DFT results

We ran PBEsol on scandium orthoaluminate (ScAlO$_3$) (space group #31) and found that its low-frequency dielectric constant is 8.2. When CdZn2Bi2 (space group P-3m1) is calculated with WC, the electronic density of states near the Fermi level (within about 0.4 eV) is 0.352 states/eV per atom. We ran r²SCAN+rVV10 on non-crystalline La$_2$O$_3$-ZrO$_2$-Y$_2$O$_3$-Ta$_2$O$_5$ (molar ratio 23.7:47.3:15.3:13.7) (remark: a learned potential made the glass; this method failed its lab check; its conductivities tend to be low) and found that its Allen–Feldman κ at 600 K is 0.911 W/mK. We ran MACE-MPA-0+D3(BJ) (machine-learned potential) on La$_2$NaO$_3$S$_3$Ta (space group #7) and found that its heat of formation is -2.50 eV/atom. We ran r²SCAN and r²SCAN+rVV10 on Br$_3$IrTe$_6$ (space group #167) and found that its high-frequency dielectric constant is 9.76, its lattice contribution to the permittivity ε$_{latt}$ is 13.4, its optical refractive index is 3.12, its optical birefringence is 0.766, its reflectivity below the band gap is 0.265 and its high-frequency polarizability α$_∞$ is 55.1 Å³ per formula unit. We ran r²SCAN+U on a neutral missing iron atom (v$_\text{Fe}$) in spinel zinc iron oxide (space group #227) (Fe-rich limit) and found that its total magnetic moment change ΔM is 4 μ_B. We ran RPBE on filled skutterudite CeRu4Sb12 and found that its shear modulus of a randomly oriented polycrystal is 53.3 GPa, its E$_{iso}$ is 133 GPa, its Poisson's ratio (polycrystalline average) is 0.249, its C11 is 183 GPa, its C12 is 40.7 GPa and its C13 is 40.7 GPa. In experiments on it, the C11 is 152 GPa (filled skutterudite, single crystal, 77 K, ultrasonic phase comparison). When Rh9Ir2Pt (space group P4/mmm) is calculated with r2SCAN, the interband contribution to ε$_2$ at 0.5 eV is 158, the interband contribution to ε$_2$ at 0.75 eV is 78, the interband contribution to ε$_2$ at 1 eV is 59, the interband contribution to ε$_2$ at 1.25 eV is 52, the interband contribution to ε$_2$ at 1.5 eV is 47 and the interband contribution to ε$_2$ at 2 eV is 32. When CuRh$_3$ (space group #139) is calculated with HSE06, the Debye temperature from elastic wave velocities is 443.7 K. When BeSe$_4$Zn$_3$ (space group #215) (under uniaxial strain of -1.5% in the [001] direction) is calculated with PBEsol, the electron band mass is 0.13 mₑ. When Cu2HgI4 (space group P-42m) is calculated with GFN1-xTB (tight binding), the volume per atom is 34.0 Å3/atom. In experiments on it, the volume is 32.40 Å³/atom (diffraction). When O$_6$PbSr$_2$Ti (space group #14) is calculated with r2SCAN, the crystallographic density D$_x$ is 6.59 g/cm^3, the ΔE vs. competing phases is 37 meV per atom and the atomization energy per atom is 5.47 eV/atom. We ran r2SCAN on Ca$_4$N$_4$Si (space group #14) and found that its one-dimensional rms displacement of Ca atoms at 0 K is 0.048 angstrom, its one-dimensional rms displacement of Si atoms at 0 K is 0.042 angstrom and its one-dimensional rms displacement of N atoms at 0 K is 0.058 angstrom. We ran r²SCAN+rVV10 on AgKPuS$_3$ (space group #63) and found that its modulus of the Pu atomic spin moment with SO coupling is 3.90 μ_B. When free holes in alpha-titanium nitride bromide (space group #59) is calculated with r²SCAN + SOC (remark: The undoped crystal's own electrons and holes change the coefficient by 10 μV/K or more up to 10¹⁸ per cm³ at 900 K, and the second set's often at heavier doping and lower temperature too. Those values hang on the gap, and on giving electrons and holes the same relaxation time. r2SCAN usually makes a gap too narrow. HSE06 gives these bands a gap of 1.61 eV), the max. power factor/τ (T = 300 K) is 6.8 ×10¹⁰ W/(m K² s), the max. power factor/τ (T = 600 K) is 14 ×10¹⁰ W/(m K² s) and the max. power factor/τ (T = 900 K) is 23 ×10¹⁰ W/(m K² s). We ran r2SCAN on the (100) face of Ba$_5$SSe$_4$ (space group #71) (9.2 Å thick film) and found that its theoretical band gap E$_g$ is 2.34 eV. We ran r²SCAN+rVV10 on S$_2$Te$_3$Y$_6$Zn (space group #12) and found that its interband contribution to ε$_2$ at 0.5 eV is 24, its interband contribution to ε$_2$ at 0.75 eV is 18, its interband contribution to ε$_2$ at 1 eV is 18, its interband contribution to ε$_2$ at 1.25 eV is 15, its interband contribution to ε$_2$ at 1.5 eV is 12 and its interband contribution to ε$_2$ at 2 eV is 7.4. We ran r²SCAN+U on F$_6$FeHf (space group #2) and found that its net magnetization is 0.00 μ_B/atom. We ran r²SCAN+rVV10 on La$_4$P$_3$Te (space group #194) and found that its La–P nearest-neighbor distance is 2.93 angstrom and its La–Te nearest-neighbor distance is 3.32 angstrom. When BrClCr$_2$S$_2$ (space group #25) is calculated with r²SCAN+rVV10, the number of electrons in occupied 3p states per Cl atom is 5.4 and the VBM-referenced center of mass of the occupied Cl 3p partial DOS is -3.24 eV. We ran HSE06 on AlAu$_2$Cd (space group #123) and found that its lowest q = 0 optical phonon frequency ν$_{opt}$ (minus sign if imaginary) is 48.84 1/cm. We ran r2SCAN on InLiMgO$_3$ (space group #44) and found that its electron mass parallel to the a-axis is 0.33 mₑ, its conduction-band effective mass along b is 0.34 mₑ and its electron effective mass along [001] is 0.36 mₑ. When RhSc$_3$Si$_3$ (space group #12) is calculated with r2SCAN, the N_3d(E$_F$) of Sc in states/(eV·Sc atom) is 0.64, the N_4d(E$_F$) of Rh in states/(eV·Rh atom) is 0.50 and the N_3p(E$_F$) of Si in states/(eV·Si atom) is 0.22. When F$_6$FeLiMn (space group #150) is calculated with r²SCAN+U shifted to the HSE06 gap, the refractive index extrapolated to infinite wavelength is 1.61, the high-frequency dielectric constant is 2.59, the index of refraction at 589 nm is 1.67, the static electronic birefringence is 0.016, the birefringence at 589 nm is 0.027 and the ν$_d$ is 10. We ran LDA on Cd2Sc3InO8 (space group R-3m) and found that its formation energy referenced to the Fd$\bar{3}$m phases of CdIn$_2$O$_4$ and CdSc$_2$O$_4$ is 21.05 meV per atom. We ran r²SCAN+U on As$_2$Ba$_2$FeO$_6$ (space group #12) and found that its site-averaged Fe spin moment (incl. induced contributions) is 4 μ_B. We ran r2SCAN on InPd$_2$RhSn$_2$Y$_3$ (space group #38) and found that its number of electrons in occupied 5s states per In atom is 1.1, its band center ε_5s − E$_F$ of occupied In states is -5.80 eV, its number of electrons in occupied 5p states per In atom is 2.3, its band center ε_5p − E$_F$ of occupied In states is -2.23 eV, its number of electrons in occupied 5s states per Sn atom is 1.3 and its band center ε_5s − E$_F$ of occupied Sn states is -7.80 eV. We ran r²SCAN+rVV10 on amorphous Sb33As17Se50 (remark: a learned potential made the glass) and found that its high-frequency relative permittivity (ε$_∞$) is 12.0 and its ε$_s$ is 27.4. When the (110) face of cubic Laves phase erbium dialuminide (terminated by half a plane of Al, with ErAl beneath) is calculated with r2SCAN, the work function is 4.00 eV. We ran PBEsol on AlAsRu$_3$Y (space group #187) and found that its crystallographic density D$_x$ is 8.286 g/cm^3, its average distance from each atom to its closest neighbor is 2.588 angstrom, its length of lattice vector a is 5.485 angstrom, its c-axis length is 3.800 angstrom and its average of the 6 shortest interatomic distances from the As site is 2.472 angstrom. When C$_2$Ge$_5$Si$_6$Sn (space group #160) is calculated with optB88-vdW, the theoretical band gap E$_g$ is 0.00 eV. We ran optB88-vdW on Ta3ReS6Se2 (space group Imm2) ((010) plane strained biaxially by +3%) and found that its electronic density of states near the Fermi level (within about 0.4 eV) is 0.413 states/eV per atom.